First-principles data

## cubic barium difluoride in Fm3̄m
PBEsol results
bulk modulus K: 63 GPa
observed: bulk modulus 57.6 GPa

## TiSnSe₄ in P2₁/m, atomically thin sheet, 1L nanosheet
PBE+D3(BJ) results
cleavage energy: 0.42 J/m^2

## CaAlGeH in R3̄m
r2SCAN+rVV10 results
V/N: 18.1 Å³ per atom

## rock-salt TaC in Fm-3m, +1% biaxial strain in the (001) plane
PBE results
near-Fermi-level density of states (DOS, window half-width ≈ 0.2 eV): 0.328 states/eV per atom
Fermi-surface average of vF: 9.281 10⁵ m/s
orientationally averaged unscreened plasma frequency: 8.069 eV
free-carrier plasma energy in the ab plane: 8.060 eV
Drude plasma frequency for light polarized along c: 8.087 eV
direction-averaged ρλ: 7.114 10⁻¹⁶ Ω m²
observed: unstrained TaC (Fm-3m): plasma energy 7.9 eV (fit to optical phase data)

## VCr in Cmmm
r2SCAN results
V/N: 12.8 Å³ per atom

## La₄Mn₃O₁₂ in R3̄
r2SCAN results
theoretical density: 6.70 g/cm^3
cohesion energy: 6.05 eV per atom

## ThRu₃C in Pm3̄m
r2SCAN results
E_form: -0.30 eV per atom

## Rb₂Te₂ in Immm
HSE06 results
calculated minimum vertical gap between the valence and conduction bands: 1.52 eV

## Ir₃Se₅Br in Cm
r2SCAN+rVV10 results
magnetic moment per atom: 0.00 μB per atom

## BAsO3 in Cc
r2SCAN results
remark: without LO-TO splitting
top zone-centre optical mode: 1346 1/cm

## SnGeSb4Se8 in Cm, sheet, 1 layer
PBE+D3(BJ) results
cleavage energy: 0.44 J/m^2

## WSeTe, neutral vacant W site in a sheet, 36 atoms/cell
PBEsol results
thickness between the outermost atoms: 3.541 Å
avg. 1NN radial relaxation around the defect (+ outward, − inward): -0.055 Å
largest displacement magnitude among host-lattice atoms: 0.092 Å